Calculated properties

With DFT-HSE06, we obtain for Heusler AlVMn2 a spin moment of manganese of 3.92 Bohr magnetons and a spin moment of vanadium of 2.50 Bohr magnetons. In experiments on it, the ordered moment is 1.5 μB (for Mn, give or take 0.3, by neutron diffraction) and the ordered moment is 0.9 μB (for V, by neutron diffraction).